Computed values

Compound & Symmetry & Case & observed & Method & Remark & Result \\
\hline
Au$_{2}$GeIn & R$\bar{3}$m & - & - & r2SCAN & - & average volume per atom 20.9 A^3/atom \\
In2CrF4 & I4/mmm & - & - & r2SCAN+U & - & formation energy from the elements -2.10 eV atom⁻¹ \\
Cu$_{7}$Ti & Fm$\bar{3}$m & on the lattice of TiIr7 & - & PBEsol & - & D(E) averaged from about 0.2 eV below to about 0.2 eV above E$_{F}$ 0.802 states/eV per atom; spin polarization around the Fermi energy 55.89 % \\
AsCl$_{6}$K$_{2}$Tl & R3 & - & - & MS-PBEl & - & average volume per atom 33.7 A^3/atom \\
ErKO$_{2}$ & R$\bar{3}$m & +1.6% uniaxial strain along [0001] & unstrained ErKO2 (R-3m): volume 15.78 Å³/atom (diffraction) & PBEsol & doubtful: the cells may be in different spin or electronic states, so their differences needn't come from the stated change & average volume per atom 15.6 A^3/atom \\
Al$_{5}$MgPt$_{6}$ & C2/m & - & - & r2SCAN & - & DOS at E$_{F}$ 0.27 per eV per atom \\
AlLa$_{3}$S$_{7}$Zn & P6$_{3}$ & conduction-band electrons & - & HSE06 + spin-orbit coupling & - & Seebeck coefficient S at T = 900 K and doping concentration 1e+18 cm⁻³ -692 uV/K; Seebeck coefficient S at T = 900 K and doping concentration 1e+19 cm⁻³ -493 uV/K; Seebeck coefficient S at T = 900 K and doping concentration 1e+20 cm⁻³ -296 uV/K; Seebeck coefficient S at T = 900 K and doping concentration 1e+21 cm⁻³ -109 uV/K \\
AgBS$_{2}$ & I$\bar{4}$2d & conduction-band electrons & - & r2SCAN + spin-orbit coupling & - & maximum power factor divided by relaxation time at room temperature with a Seebeck coefficient magnitude of at least 100 μV/K 2.5 ×10¹⁰ W/(m K² s); maximum power factor divided by relaxation time at 600 K with a Seebeck coefficient magnitude of at least 100 μV/K 7.2 ×10¹⁰ W/(m K² s); maximum power factor divided by relaxation time at 900 K with a Seebeck coefficient magnitude of at least 100 μV/K 24 ×10¹⁰ W/(m K² s) \\
Mg$_{2}$S$_{8}$Sc$_{3}$V & R$\bar{3}$m & - & - & r2SCAN & - & DOS effective mass m$_{d}$* of the conduction band 1.8 m0; effective density of states at the conduction band edge at room temperature 6e+19 cm^-3; splitting between the lowest CB and the next like-spin CB 0.82 eV; effective hole mass 6.6 m0; density of states effective mass of holes 6.6 m0; 300 K effective density of valence-band states N$_{V}$ 4.3e+20 cm^-3 \\
Cu$_{2}$PdPt$_{3}$ & P$\bar{3}$m1 & (10$\bar{1}$0) surface, terminated by Pt (out of PtCu), with Cu (out of PtCu) and PdPt beneath & - & r2SCAN & - & local magnetic moment of the topmost Pd atoms 0.08 μ_B \\
B$_{2}$IrRu & P$\bar{6}$m2 & - & - & r2SCAN & metallic, and in good metals electrons carry most of the heat & Pugh's ductility index (B/G) 2.70; longitudinal sound velocity 6.22 km/s; sound velocity v$_{T}$ (shear mode) 3.09 km/s; average sound velocity 3.47 km/s; Debye temperature 474 K; minimum phonon thermal conductivity 1.5 W/(m·K) \\
Rb3Sb2I6Cl3 & P-3m1 & - & - & r2SCAN+rVV10 & - & EFG V$_{zz}$ (Sb) -4.74 ×10²¹ V/m²; η$_{Q}$(Sb) 0.00; Sb quadrupolar coupling constant C$_{Q}$ (absolute value) 62.3 MHz; position of the highest-frequency peak in the antimony NQR spectrum 18.7 MHz; EFG V$_{zz}$ (I) 51.3 ×10²¹ V/m²; η$_{Q}$(I) 0.02 \\
α-stannous selenide & Pnma & (110) surface & - & r2SCAN & - & surface energy 0.27 J m⁻² \\
BiGd$_{3}$O$_{3}$ & C2/m & - & - & r2SCAN & - & Pugh's ductility index (B/G) 2.23; longitudinal sound velocity 4.21 km/s; sound velocity v$_{T}$ (shear mode) 2.23 km/s; average sound velocity 2.49 km/s; Debye temperature 275 K; minimum phonon thermal conductivity 0.66 W/(m·K) \\
KBiZnTe3 & P21/m & - & - & r2SCAN+rVV10 & - & Bi quadrupolar coupling constant C$_{Q}$ (absolute value) 67.8 MHz; position of the highest-frequency peak in the bismuth NQR spectrum 11.0 MHz; EFG V$_{zz}$ (Zn) -1.60 ×10²¹ V/m²; η$_{Q}$(Zn) 0.16; Zn quadrupolar coupling constant C$_{Q}$ (absolute value) 4.71 MHz; position of the highest-frequency peak in the zinc NQR spectrum 1.41 MHz \\
Bi$_{3}$O$_{7}$Sn & C222$_{1}$ & - & - & r2SCAN & - & electron effective mass 4.10 m0 \\
BeMgS$_{2}$ & I$\bar{4}$2d & native Be interstitial (Be$_{\mathrm{i}}$) & - & HSE06 & further charges may be stable & charge-state transition level (+2/0) referenced to the VBM 3.25 eV; charge-state transition level (+2/0) under the CBM 0.93 eV \\
CuPbSm & P6$_{3}$mc & conduction-band electrons & - & r2SCAN + spin-orbit coupling & The undoped crystal's own electrons and holes change the coefficient by 10 μV/K or more up to 10²¹ per cm³ at 300 K, up to 10²¹ at 600 K and up to 10²¹ at 900 K, and the second set's often at heavier doping and lower temperature too. Those values hang on the overlap, and on giving electrons and holes the same relaxation time. r2SCAN can close a real gap. In the DFT code and without spin-orbit coupling, HSE06 gives these bands no gap & Seebeck coefficient S at room temperature and doping concentration 1e+18 cm⁻³ -20 uV/K; Seebeck coefficient S at room temperature and doping concentration 1e+19 cm⁻³ -20 uV/K; Seebeck coefficient S at room temperature and doping concentration 1e+20 cm⁻³ -21 uV/K; Seebeck coefficient S at room temperature and doping concentration 1e+21 cm⁻³ -21 uV/K \\
amorphous Zr57Sc35Sr8 oxide & - & - & - & r2SCAN+rVV10 & a learned potential made the glass & electronic dielectric constant 4.41; static relative permittivity 22.5 \\
Ni$_{3}$RhRu$_{4}$ & P2/m & - & - & HSE06 & - & calculated band-gap energy 0.00 eV \\
MgN$_{2}$Zr & Pnma & conduction-band electrons & - & r2SCAN + spin-orbit coupling & - & Seebeck coefficient S at room temperature and doping concentration 1e+18 cm⁻³ -504 uV/K; Seebeck coefficient S at room temperature and doping concentration 1e+19 cm⁻³ -308 uV/K; Seebeck coefficient S at room temperature and doping concentration 1e+20 cm⁻³ -128 uV/K; Seebeck coefficient S at room temperature and doping concentration 1e+21 cm⁻³ -32 uV/K \\
BaSrZnP2 & Cmc21 & - & - & r2SCAN & - & temperature coefficient of the band gap at room temperature -0.15 meV/K; band gap ZPR -61 meV; ΔE$_{g}$ at room temperature relative to the static-lattice gap -89 meV; change in band gap from 0 to 300 K -28 meV; Tr(ε$_{∞}$)/3 8.70 \\
1T-zirconium disulphide & - & - & formation enthalpy -577.4 kJ/mol (hexagonal, 298 K) & r2SCAN+rVV10 & - & formation energy from the elements -1.80 eV atom⁻¹ \\
ordered MoAs$_{0.5}$P$_{0.5}$ & Imm2 & - & - & r2SCAN & - & real part of the dielectric function at 633 nm 12; absorptive part ε$_{2}$ of the complex permittivity for 633 nm light 22 \\